{"compound": "CH7CuN9", "space_group": "C2/c, No. 15", "method": "r2SCAN+rVV10", "electric field gradient Vzz at Cu [×10²¹ V/m²]": -11.7, "copper electric field gradient (EFG) asymmetry parameter": 0.10, "modulus of the copper nuclear quadrupole coupling e²Qq/h [MHz]": 62.0, "maximum copper nuclear quadrupole resonance (NQR) frequency [MHz]": 31.1, "electric field gradient Vzz at C [×10²¹ V/m²]": -2.12, "carbon electric field gradient (EFG) asymmetry parameter": 0.74}
{"compound": "amorphous SiO2", "system": "Se on O's site, mean over sites", "method": "HSE", "remark": "this method missed its lab check; a learned potential made the glass; HSE06 spreads holes too much in silica; only 2 of 6 sites gave a value", "vertical transition level (+1 → +2) relative to the valence band maximum [eV]": -0.60, "EC − Et, vertical transition +1 → +2 [eV]": 8.12}
{"compound": "HfAt2O7", "space_group": "Cmcm", "method": "r2SCAN shifted to the HSE06 gap + SOC", "a-axis refractive index at 589 nm": 2.12, "b-axis refractive index at 589 nm": 2.74, "index of refraction for c-polarized light (589 nm)": 2.36}
{"compound": "Zr3GeO8", "space_group": "I-42m, No. 121", "system": "shear strain of +1.5% between the [001] and [110] directions", "method": "HSE06+BSE", "ground-state direct-exciton binding energy [eV]": 0.561, "lowest dipole-allowed exciton energy [eV]": 5.495, "refractive index n at 589 nm with electron-hole interaction": 2.236}
{"compound": "CaCu2SiS4", "space_group": "I-42m, No. 121", "method": "r²SCAN", "linear strain along a (%) per 1% increase in volume": -0.06, "Δc/c0 in percent at a ΔV/V0 of 1%": 1.13}
{"compound": "Ta4N5(100) [I4/m]/CaB2O4(101) [Pbcn] Schottky contact", "method": "r2SCAN+rVV10 with HSE06 band edges", "remark": "this method failed a lab check: a barrier's change between two metals on one substrate", "barrier height ΦBn [eV]": 2.82, "barrier height ΦBp [eV]": 4.40}
{"compound": "ZrS", "space_group": "P63/mmc", "method": "r²SCAN", "mean atomic volume [Å3/atom]": 17.7, "lab value": "ZrS (P4/nmm): volume = 19.88 Å³/atom (diffraction)"}
{"compound": "BeHg3Se2Te2", "space_group": "Pmm2", "method": "PET-MAD-S 1.6 (machine-learned potential)", "E_form [eV/atom]": -0.29}
{"compound": "CaMgTi4O10", "space_group": "Amm2, No. 38", "system": "uniaxial [001] strain of +0.5%", "method": "GGA-PBEsol", "calculated smallest direct gap [eV]": 2.765}
{"compound": "CdGaPS", "space_group": "R3m, No. 160", "method": "r²SCAN", "averaged Cd self-IFC [N/m]": 104, "averaged Ga self-IFC [N/m]": 154, "averaged P self-IFC [N/m]": 178, "averaged S self-IFC [N/m]": 144}
{"compound": "Au2InSbSe4", "space_group": "P1, No. 1", "method": "r2SCAN+rVV10", "electric field gradient Vzz at In [×10²¹ V/m²]": -12.3, "indium electric field gradient (EFG) asymmetry parameter": 0.48, "modulus of the indium nuclear quadrupole coupling e²Qq/h [MHz]": 230, "maximum indium nuclear quadrupole resonance (NQR) frequency [MHz]": 37.6, "electric field gradient Vzz at Sb [×10²¹ V/m²]": -12.8, "antimony electric field gradient (EFG) asymmetry parameter": 0.04}
{"compound": "Pd2P(111) surface", "space_group": "Fm-3m, No. 225", "system": "19.6 Å slab", "method": "AM05", "WF [eV]": 4.28}